Electron affinity
- krypton (Kr): no stable anion
- silver (Ag): 1.30 eV
- thallium (Tl): 0.32 eV
- rhodium (Rh): 1.14 eV
- gold (Au): 2.31 eV
- beryllium (Be): no stable anion